Compound, Space group, experiment, Functional, Remark, Result
Th3SnN3, C2/m, -, HSE06, -, largest unsigned sphere-projected magnetic moment among tin sites 0.11 μB
TlFeBr2F, P4/mmm, -, HSE06, -, largest unsigned sphere-projected magnetic moment among iron sites 3.37 μB
CaVSi4O10, P4/ncc, -, HSE06, -, largest unsigned sphere-projected magnetic moment among vanadium sites 2.10 μB
NaCrF4, P21/c, -, HSE06, -, largest unsigned sphere-projected magnetic moment among chromium sites 2.37 μB
NiMn3O8, R-3m, -, HSE06, -, largest unsigned sphere-projected magnetic moment among manganese sites 2.68 μB; largest unsigned sphere-projected magnetic moment among nickel sites 0.10 μB
Ce1 Cl4 Cs1, Cmcm, -, HSE06, -, largest unsigned sphere-projected magnetic moment among cerium sites 0.98 μB
K3CuCl5, Ibam, -, HSE06, -, largest unsigned sphere-projected magnetic moment among copper sites 0.69 μB
As1 Fe1 O4, P6422, "As1 Fe1 O4 (P21/c): ordered moment 4.01 μB (for Fe, 4.2 K, time-of-flight neutron powder diffraction)", HSE06, -, largest unsigned sphere-projected magnetic moment among iron sites 3.87 μB; largest unsigned sphere-projected magnetic moment among oxygen sites 0.12 μB
Na3 Rh1 S6 Ti2, C2/m, -, HSE06, -, largest unsigned sphere-projected magnetic moment among titanium sites 0.79 μB
Cl4 F2 K2 Mn1, C2/m, -, HSE06, -, largest unsigned sphere-projected magnetic moment among manganese sites 2.71 μB
TlSr4Fe2O9, Fmm2, -, HSE06, -, largest unsigned sphere-projected magnetic moment among iron sites 3.66 μB; largest unsigned sphere-projected magnetic moment among oxygen sites 0.21 μB
Ag1 Cl4 Li1 Mn1, Imma, -, HSE06, -, largest unsigned sphere-projected magnetic moment among manganese sites 4.50 μB
BaAsTeO6, P312, -, HSE06, -, largest unsigned sphere-projected magnetic moment among tellurium sites 0.14 μB; largest unsigned sphere-projected magnetic moment among oxygen sites 0.12 μB
Co2 Cs1 F9 Ra2, R3m, -, HSE06, -, largest unsigned sphere-projected magnetic moment among cobalt sites 2.62 μB
Cl6 Rb1 U1, R-3m, -, HSE06, -, largest unsigned sphere-projected magnetic moment among uranium sites 1.06 μB
Fe1 O6 Ra2 Sb1, Fm-3m, -, HSE06, -, largest unsigned sphere-projected magnetic moment among iron sites 4.08 μB
RbBe2MoF8, R-3, -, HSE06, -, largest unsigned sphere-projected magnetic moment among molybdenum sites 1.78 μB
pyrochlore Er2V2O7, -, -, HSE06, 4f moments left out, largest unsigned sphere-projected magnetic moment among vanadium sites 0.83 μB
Ag2 F7 Hf1, C2/c, -, HSE06, -, largest unsigned sphere-projected magnetic moment among silver sites 0.32 μB; largest unsigned sphere-projected magnetic moment among fluorine sites 0.18 μB
As2 Mn1 O6, P-31m, -, HSE06, -, largest unsigned sphere-projected magnetic moment among manganese sites 4.35 μB
Ba3 Fe2 Nb1 O9, P-3m1, -, HSE06, -, largest unsigned sphere-projected magnetic moment among iron sites 3.87 μB
Co1 O6 Ru1 Sr2, C2/m, -, HSE06, -, largest unsigned sphere-projected magnetic moment among cobalt sites 3.02 μB; largest unsigned sphere-projected magnetic moment among ruthenium sites 1.59 μB; largest unsigned sphere-projected magnetic moment among oxygen sites 0.21 μB
BaCu4TiO(PO4)4, P4/nmm, "BaCu4TiO(PO4)4 (P4212): ordered moment 0.8 μB (for Cu, on each Cu site, at 1.5 K, by neutron diffraction, on a powder)", HSE06, -, largest unsigned sphere-projected magnetic moment among copper sites 0.77 μB
O5 P1 W1, P212121, -, HSE06, -, largest unsigned sphere-projected magnetic moment among tungsten sites 0.58 μB
Cd1 Co1 F6 Tl2, R-3m, -, HSE06, -, largest unsigned sphere-projected magnetic moment among cobalt sites 2.66 μB
Ir1 Mn1 O6 Sr2, I4/m, -, HSE06, -, largest unsigned sphere-projected magnetic moment among manganese sites 3.30 μB; largest unsigned sphere-projected magnetic moment among iridium sites 0.90 μB; largest unsigned sphere-projected magnetic moment among oxygen sites 0.21 μB
Rb2USCl5, I4mm, -, HSE06, -, largest unsigned sphere-projected magnetic moment among uranium sites 1.08 μB; largest unsigned sphere-projected magnetic moment among sulfur sites 0.10 μB
Br6 Rb3 V1, P21/c, -, HSE06, -, largest unsigned sphere-projected magnetic moment among vanadium sites 1.84 μB
CrSnF5, Immm, -, HSE06, -, largest unsigned sphere-projected magnetic moment among chromium sites 2.42 μB
Co1 F6 Sr1, C2/m, -, HSE06, -, largest unsigned sphere-projected magnetic moment among cobalt sites 0.92 μB
BaFe2F7, P21/c, -, HSE06, -, largest unsigned sphere-projected magnetic moment among iron sites 4.08 μB; largest unsigned sphere-projected magnetic moment among fluorine sites 0.10 μB
Co1 Mn2 O6 Ti1, R3, -, HSE06, -, largest unsigned sphere-projected magnetic moment among manganese sites 4.10 μB; largest unsigned sphere-projected magnetic moment among cobalt sites 2.58 μB